{"formula": "GeTaMoO6", "sg": "P42nm", "xc": "r2SCAN+U+rVV10", "largest atomic magnetic moment [Bohr magnetons]": 1.69, "saturation magnetisation μ_0M_s [T]": 0.00, "FM stabilisation energy against the most favourable competing order [meV per magnetic atom]": -16}
{"formula": "GaMnBO₅", "sg": "No. 14", "xc": "r2SCAN+U", "largest atomic magnetic moment [Bohr magnetons]": 2.54, "saturation magnetisation μ_0M_s [T]": 0.00, "FM stabilisation energy against the most favourable competing order [meV per magnetic atom]": -6.8}
{"formula": "DyZrHg2", "sg": "Fm-3m", "xc": "r2SCAN", "remark": "4f moments left out; the magnetic order is undecided", "largest atomic magnetic moment [Bohr magnetons]": 0.56, "saturation magnetisation μ_0M_s [T]": 0.14, "Fermi-level spin polarization magnitude [%]": 18, "FM stabilisation energy against the most favourable competing order [meV per magnetic atom]": 4}
{"formula": "Mn7F16", "sg": "C2/m", "xc": "r2SCAN", "remark": "the magnetic order is undecided", "largest atomic magnetic moment [Bohr magnetons]": 4.17, "saturation magnetisation μ_0M_s [T]": 0.89, "FM stabilisation energy against the most favourable competing order [meV per magnetic atom]": -7}
{"formula": "SnSc₂", "sg": "No. 189", "xc": "r2SCAN", "largest atomic magnetic moment [Bohr magnetons]": 0.63, "saturation magnetisation μ_0M_s [T]": 0.32, "Fermi-level spin polarization magnitude [%]": 72, "FM stabilisation energy against the most favourable competing order [meV per magnetic atom]": 33}
{"formula": "UDy₄C₄", "sg": "No. 12", "xc": "r2SCAN", "remark": "4f moments left out; the magnetic order is undecided", "largest atomic magnetic moment [Bohr magnetons]": 0.10, "saturation magnetisation μ_0M_s [T]": 0.04, "Fermi-level spin polarization magnitude [%]": 30}
{"formula": "Y2IrO5", "sg": "C2/c", "xc": "r2SCAN", "largest atomic magnetic moment [Bohr magnetons]": 0.44, "saturation magnetisation μ_0M_s [T]": 0.00, "FM stabilisation energy against the most favourable competing order [meV per magnetic atom]": -2}
{"formula": "Co6InGe", "sg": "P4/mmm", "xc": "r2SCAN", "largest atomic magnetic moment [Bohr magnetons]": 2.03, "saturation magnetisation μ_0M_s [T]": 1.126, "Fermi-level spin polarization magnitude [%]": 37, "FM stabilisation energy against the most favourable competing order [meV per magnetic atom]": 89}
{"formula": "M'-type TaGdO₄", "xc": "r2SCAN", "largest atomic magnetic moment [Bohr magnetons]": 6.87, "saturation magnetisation μ_0M_s [T]": 0.00, "FM stabilisation energy against the most favourable competing order [meV per magnetic atom]": -1, "measured": "TaGdO4 (C2/c): saturation moment per atom 1.147 μB (powder, saturating magnetisation at 2 K and 9 T)"}
{"formula": "Al₂Mn₃MoGe₂", "sg": "No. 115", "xc": "r2SCAN", "largest atomic magnetic moment [Bohr magnetons]": 3.53, "saturation magnetisation μ_0M_s [T]": 0.23, "Fermi-level spin polarization magnitude [%]": 17, "FM stabilisation energy against the most favourable competing order [meV per magnetic atom]": -19}
{"formula": "Ni₃Ta₅Ba", "sg": "No. 166", "xc": "r2SCAN", "remark": "the magnetic order is undecided", "largest atomic magnetic moment [Bohr magnetons]": 0.19, "saturation magnetisation μ_0M_s [T]": 0.05, "Fermi-level spin polarization magnitude [%]": 17, "FM stabilisation energy against the most favourable competing order [meV per magnetic atom]": 0.0}
{"formula": "Y₈Rh₅O₁₂H₄Se₄S₄", "sg": "No. 10", "xc": "r2SCAN+D4", "remark": "the magnetic order is undecided", "largest atomic magnetic moment [Bohr magnetons]": 0.30, "saturation magnetisation μ_0M_s [T]": 0.02, "Fermi-level spin polarization magnitude [%]": 4, "FM stabilisation energy against the most favourable competing order [meV per magnetic atom]": 0.0}
{"formula": "Al₄Ni₃NaO₁₂", "sg": "No. 38", "xc": "r2SCAN", "remark": "the magnetic order is undecided", "largest atomic magnetic moment [Bohr magnetons]": 1.93, "saturation magnetisation μ_0M_s [T]": 0.17, "FM stabilisation energy against the most favourable competing order [meV per magnetic atom]": 0.0}
{"formula": "Ba8Fe8O21", "sg": "P1", "xc": "r2SCAN+U", "largest atomic magnetic moment [Bohr magnetons]": 3.88, "saturation magnetisation μ_0M_s [T]": 0.00, "FM stabilisation energy against the most favourable competing order [meV per magnetic atom]": -152}
{"formula": "IrRuF₆", "sg": "No. 148", "xc": "r2SCAN", "remark": "the magnetic order is undecided", "largest atomic magnetic moment [Bohr magnetons]": 0.62, "saturation magnetisation μ_0M_s [T]": 0.12, "FM stabilisation energy against the most favourable competing order [meV per magnetic atom]": 0.0}
{"formula": "In₃₁MnAs₃₁Se", "sg": "No. 160", "xc": "r2SCAN+rVV10", "largest atomic magnetic moment [Bohr magnetons]": 4.17, "saturation magnetisation μ_0M_s [T]": 0.00, "FM stabilisation energy against the most favourable competing order [meV per magnetic atom]": -2}
{"formula": "MnCo₃Y₄O₁₄", "sg": "No. 166", "xc": "r2SCANh", "largest atomic magnetic moment [Bohr magnetons]": 2.60, "saturation magnetisation μ_0M_s [T]": 0.00, "FM stabilisation energy against the most favourable competing order [meV per magnetic atom]": -4}
{"formula": "CuGdSrSe₃", "sg": "No. 62", "xc": "r2SCAN+rVV10", "largest atomic magnetic moment [Bohr magnetons]": 6.98, "saturation magnetisation μ_0M_s [T]": 0.00, "FM stabilisation energy against the most favourable competing order [meV per magnetic atom]": -1}
{"formula": "CoCs₂N", "sg": "No. 140", "xc": "r2SCAN", "largest atomic magnetic moment [Bohr magnetons]": 1.89, "saturation magnetisation μ_0M_s [T]": 0.08, "Fermi-level spin polarization magnitude [%]": 42, "FM stabilisation energy against the most favourable competing order [meV per magnetic atom]": -283}
{"formula": "Ag₃GeO₄", "sg": "No. 218", "xc": "r2SCAN", "largest atomic magnetic moment [Bohr magnetons]": 0.16, "saturation magnetisation μ_0M_s [T]": 0.11, "Fermi-level spin polarization magnitude [%]": 80, "FM stabilisation energy against the most favourable competing order [meV per magnetic atom]": 11}
{"formula": "TaMo2O6", "sg": "P42/mnm", "xc": "HSE06", "largest atomic magnetic moment [Bohr magnetons]": 1.56, "saturation magnetisation μ_0M_s [T]": 0.00, "FM stabilisation energy against the most favourable competing order [meV per magnetic atom]": -56}
{"formula": "RuIn₂O₅", "sg": "No. 62", "xc": "r2SCAN", "largest atomic magnetic moment [Bohr magnetons]": 0.77, "saturation magnetisation μ_0M_s [T]": 0.00, "FM stabilisation energy against the most favourable competing order [meV per magnetic atom]": -65}
{"formula": "Ti₂MnNiN₄", "sg": "No. 123", "xc": "r2SCAN", "largest atomic magnetic moment [Bohr magnetons]": 3.23, "FM stabilisation energy against the most favourable competing order [meV per magnetic atom]": -50}
{"formula": "cementite-type Co₃C", "xc": "r2SCAN", "largest atomic magnetic moment [Bohr magnetons]": 1.38, "saturation magnetisation μ_0M_s [T]": 1.27, "Fermi-level spin polarization magnitude [%]": 60, "FM stabilisation energy against the most favourable competing order [meV per magnetic atom]": 43}